DFT results

DFT-PBE predicts that ScInO3 (C2/m) has a mean In–neighbor distance (6 nearest neighbors) of 2.228 angstrom. WC gives TiNbO4 (I-4m2) a N(E) within ~0.2 eV of EF of 0.600 states/eV per atom, a spin polarization around the Fermi energy of 67.44 % and a maximum spin magnetic moment on a single atom of 0.423 μ_B. r2SCAN+rVV10 gives Cs2NaAgCl6 (I4/mmm) (without spin polarization) a mass per unit volume of 3.55 g/cm^3 and a cohesion energy of 2.96 eV per atom. r2SCAN+U gives LiFe5O8 (R-3m) an E_f of -1.77 eV per atom. DFT-r2SCAN gives Na5SnSb (R3m) a net magnetization of 0.00 μB/atom. anisotropic Eliashberg theory in PBEsol predicts that LaInSn2 (P4/mmm) has a superconducting critical temperature Tc (anisotropic Migdal–Eliashberg) of 0.8 K. GLLB-SC predicts that MgZnTe2 (P3m1) (-1.6% biaxial strain in the (0001) plane) has a calculated min. direct gap of 2.341 eV. r2SCAN+rVV10 gives Na2Sn2O3 (I213) a net magnetization of 0.00 μB/atom. DFT-r2SCAN predicts that Ca3Tl5Sb (P63/mcm) has a mass per unit volume of 7.82 g/cm^3, an E_compound − E_competing phases of 130 meV/atom, a cohesion energy of 2.53 eV per atom and a density of states at the Fermi level of 0.42 per eV per atom. DFT-PBEsol predicts that β-molybdenum diboride (R-3m) ((0001) biaxial strain, ε = +0.5%) has a N(E) within ~0.2 eV of EF of 0.308 states/eV per atom, a direction-averaged ωp of 6.171 eV, an ωp (basal plane) of 5.480 eV, an ωp ∥ c of 7.361 eV, a ρ × λ (directional average) of 8.871 10⁻¹⁶ Ω m² and a (ρλ)_ab of 10.47 10⁻¹⁶ Ω m². r2SCAN+rVV10 gives PdPtAuH (I4mm) an E_f of -0.02 eV per atom. DFT-PBEsol gives ordered Mg0.5Zn0.5O (P4/mmm) a direction-averaged optical dielectric constant of 4.273 and an isotropically averaged refractive index n(λ → ∞) of 2.067. DFT (LDA) gives Nb3N4 (P-6m2) an E_f of -1.25 eV per atom. phonons alone in PBEsol, at 300 K gives AgGaAl6 (P-6m2) an electron λ_mfp(300 K) of 12.4 nm. MEAM (force field) gives rock-salt titanium monocarbide (under uniaxial strain of -1.5% in the [111] direction) a volume of 10.7 Å3/atom. As measured, unstrained TiC (Fm-3m) has a volume of 10.13 Å³/atom (diffraction). DFT-HSE06 predicts that zinc diiodide (P63mc) has a calculated band-gap energy of 1.86 eV. Experiment gives ZnI2 (I41/acd) a band gap of 4.75 eV.